Crystal	Symmetry	System	lab value	Method	Remark	Result
BiNiAu6	P4/mmm	-	-	DFT-PBEsol	-	single-crystal elastic constant C33 149.8 GPa; single-crystal elastic constant C44 14.62 GPa; Hill-averaged Poisson ratio 0.460; aggregate compressional wave velocity VP 3.047 km/s; polycrystalline shear wave velocity 0.828 km/s; Debye temperature (elastic) 108.0 K
Yb3Ge5 on diamond(001)	-	-	-	DFT-r2SCAN	-	specific interfacial energy 4.30 J m⁻²
Ca2P2S6	P21/c	-	-	DFT-r2SCAN	-	electric field gradient (EFG) Vzz at calcium nuclei -1.20 ×10²¹ V/m²; asymmetry parameter η of the Ca EFG tensor 0.50; absolute value of the nuclear quadrupole coupling constant of calcium 1.18 MHz; highest nuclear quadrupole resonance frequency of calcium 0.247 MHz; electric field gradient (EFG) Vzz at phosphorus nuclei 0.71 ×10²¹ V/m²; asymmetry parameter η of the P EFG tensor 0.87
Pt3Co(11-20) slab	R-3m	8.2 Å film	-	optB88-vdW	-	calculated band gap Eg 0.0 eV
Ir2BaP2	I4/mmm	-	-	PBEsol+SOC	-	ΔSC 0.32 meV; superconducting gap spread 41 %; London penetration depth λL 61 nm; coherence length in the superconducting state 200 nm; phonon-enhanced Sommerfeld coefficient 9.8 mJ/(K² mol of formula units); D(EF) including both spins 0.53 per eV per atom
Ga2Mg3Se6	C2	-	-	DFT-r2SCAN	-	E_f -1.1 eV per atom
Cu2YF8	I422	-	-	DFT-r2SCAN	has imaginary modes; may be too low, without LO-TO splitting	ω_max 639 cm^-1
SnZnCaO4	Imma	-	-	DFT-r2SCAN	-	electric field gradient (EFG) Vzz at calcium nuclei -0.39 ×10²¹ V/m²; asymmetry parameter η of the Ca EFG tensor 0.26; absolute value of the nuclear quadrupole coupling constant of calcium 0.383 MHz; highest nuclear quadrupole resonance frequency of calcium 0.081 MHz; electric field gradient (EFG) Vzz at zinc nuclei 5.57 ×10²¹ V/m²; asymmetry parameter η of the Zn EFG tensor 0.53
Zr2TiNbO	P4/mmm	-	-	DFT-r2SCAN	metallic, and in good metals electrons carry most of the heat	Pugh's ratio B/G 2.23; longitudinal sound velocity vL 6.04 km/s; transverse elastic wave velocity vt 3.20 km/s; Debye-averaged speed of sound 3.58 km/s; Debye temperature θD 416 K; minimum lattice thermal conductivity κ_min 1.1 W m⁻¹ K⁻¹
SnIn3Sc12	P4/mmm	-	-	DFT-r2SCAN	-	electron population outside the atomic regions per formula unit 0.62
Ti6O	P-31m	+2% biaxial strain in the (11-20) plane, other dimensions held	-	SevenNet-l3i5 (machine-learned potential)	-	lowest zone-centre optic mode frequency (negative when imaginary) 126.6 cm^-1
RuTaSc	Pmmm	-	-	DFT (LDA)	-	D(E) averaged from about 0.4 eV below to about 0.4 eV above EF 0.788 states/eV per atom
PdLaGeP	P4/nmm	-	-	DFT-r2SCAN	-	elastic shear modulus 38.5 GPa; Young's modulus 101 GPa; Poisson's ratio ν 0.31; density 6.74 g/cc; hydrostatic bulk modulus 86.5 GPa; universal elastic anisotropy index 0.32
MgLaSrSbO6	Pc	-	-	DFT-r2SCAN	-	density 6.14 g/cc; signed distance to the hull of all other phases (positive above) -41 meV/atom; crystal binding energy relative to isolated atoms 5.57 eV per atom
CrMnCuO4	Imma	-	-	r²SCAN+U	-	density 5.40 g/cc; signed distance to the hull of all other phases (positive above) 10 meV/atom
uvarovite (Cr2Ca3Si3O12)	-	-	bulk modulus 162 GPa (300 K, Brillouin scattering)	vdW-DF3-opt2	-	bulk modulus B0 155 GPa
CsRbMoSe4	P21/m	-	-	r²SCAN+SOC	-	valence-band spin splitting Δv 0.00 meV; spin-splitting coefficient αVB 0.00 eV Å; magnitude of the conduction-band spin splitting 0.00 meV; conduction band spin splitting parameter αc 0.00 eV Å
Sc3S2(11-20) slab	R-3m	3.6 Å film	-	DFT-HSE06	-	workfunction 3.1 eV
Mg2RhAu	Fm-3m	-	-	DFT-r2SCAN	-	average Bader volume of Mg 5.3 Å^3; average Bader volume of Rh 24.9 Å^3; average Bader volume of Au 27.8 Å^3
β-GaSe	-	+1.5% uniaxial strain along [1-100]	-	DFT (LDA)	-	energy difference ΔE with respect to the unstrained lattice 1.380 meV/atom; uniaxial stress (+ tensile, − compressive) 1.347 GPa
ordered Sc0.75Ga0.25N	Pmmn	-	-	DFT-HSE06	-	calculated smallest valence-to-conduction band gap at the same k-point 1.536 eV
AuV4	I4/m	-	-	r²SCAN+SOC	-	volume 14 Å^3/atom
W2MoSiC4	P3m1	-	-	DFT-PBEsol	-	bulk modulus B0 245 GPa
Sn3SrSe4	Cmmm	-	-	r²SCAN+rVV10	-	density 5.62 g/cc; signed distance to the hull of all other phases (positive above) 60 meV/atom; crystal binding energy relative to isolated atoms 3.77 eV per atom